{"compound": "GeO2", "space_group": "Ama2, orthorhombic", "method": "r2SCAN", "mean Bader effective charge Q_B of Ge [e]": 2.55, "mean Bader effective charge Q_B of O [e]": -1.27}
{"compound": "quartz-type BAsO4", "space_group": "P3121, trigonal", "system": "native As interstitial (As_i)", "method": "r2SCAN with HSE06 band edges", "remark": "further charges may be stable", "transition level ε(3+/2+) measured from the VBM [eV]": 2.61, "transition level ε(3+/2+) measured down from the CBM [eV]": 3.95, "transition level ε(2+/+) measured from the VBM [eV]": 2.70, "transition level ε(2+/+) measured down from the CBM [eV]": 3.87, "transition level ε(+/-) measured from the VBM [eV]": 3.41, "transition level ε(+/-) measured down from the CBM [eV]": 3.15}
{"compound": "ScDy3Li4Se8", "space_group": "R-3m, rhombohedral", "method": "r2SCAN", "energy above the ground-state hull [meV atom⁻¹]": 7, "theoretical density [g cm⁻³]": 5.50}
{"compound": "Mn2ScZrS6", "space_group": "R3", "method": "r2SCAN", "rigidity modulus [GPa]": 28.5, "modulus of elasticity [GPa]": 76.7, "Poisson's ratio": 0.35, "theoretical density [g cm⁻³]": 3.61, "modulus of hydrostatic compression [GPa]": 82.8, "A^U": 0.26}
{"compound": "C18H8N4O2", "space_group": "C2/m, monoclinic", "method": "optB86b-vdW", "harmonic mean of the directional hole effective masses [m0]": 1.946}
{"compound": "Nb2O3", "space_group": "C2/c, monoclinic", "method": "HSE06 with spin–orbit coupling", "ratio of electrical conductivity to relaxation time along the highest-conductivity axis at 300 K without doping [×10¹⁸ per Ω m s]": 150, "ratio of electrical conductivity to relaxation time along the highest-conductivity axis at 600 K without doping [×10¹⁸ per Ω m s]": 150, "ratio of electrical conductivity to relaxation time along the highest-conductivity axis at 900 K without doping [×10¹⁸ per Ω m s]": 150, "σ_2/τ (undoped, 300 K) [×10¹⁸ per Ω m s]": 35, "σ_2/τ (undoped, 600 K) [×10¹⁸ per Ω m s]": 36, "σ_2/τ (undoped, 900 K) [×10¹⁸ per Ω m s]": 36}
{"compound": "PtY7Br12", "space_group": "R-3, rhombohedral", "method": "r2SCAN+rVV10", "effective hole mass parallel to the ab plane [m0]": 2.5, "m_h* along c [m0]": 1.2}
{"compound": "Gd2O3(111) slab", "space_group": "Ia-3, cubic", "system": "3 O termination above 3 O and 3 O", "method": "r2SCAN", "occupied surface-state energy referenced to the valence band top [eV]": 0.38, "bulk CBM minus lowest unoccupied surface-state energy [eV]": 0.25, "mean of the two principal surface stresses (tension positive) [N/m]": 0.6}
{"compound": "Cu2BaO2", "space_group": "I41/amd, tetragonal", "system": "uniaxial [001] strain of +2%", "method": "optB88-vdW", "V/N [Å³/atom]": 16.7, "measured": "unstrained Cu2BaO2 (I41/amd): volume = 16.48 Å³/atom (diffraction)"}
{"compound": "orthorhombic Ta2Bi2CaO9", "system": "Dy at the Ca position (Dy_Ca)", "method": "HSE06", "remark": "further charges may be stable; 4f levels left out", "transition level ε(+/0) measured from the VBM [eV]": 4.25, "donor ionization energy (+/0) [eV]": 0.00}
{"compound": "Zr2CoPt9", "space_group": "P4/mmm", "method": "r2SCAN", "rigidity modulus [GPa]": 95.9, "modulus of elasticity [GPa]": 254, "Poisson's ratio": 0.32, "theoretical density [g cm⁻³]": 17.6, "modulus of hydrostatic compression [GPa]": 239, "A^U": 0.40}
{"compound": "rhombohedral FeBiO3", "method": "revPBE+D3", "lattice parameter a [Å]": 5.592, "length of lattice vector c [Å]": 13.772, "measured": "a = 5.58, c = 13.857 Å (powder X-ray diffraction)"}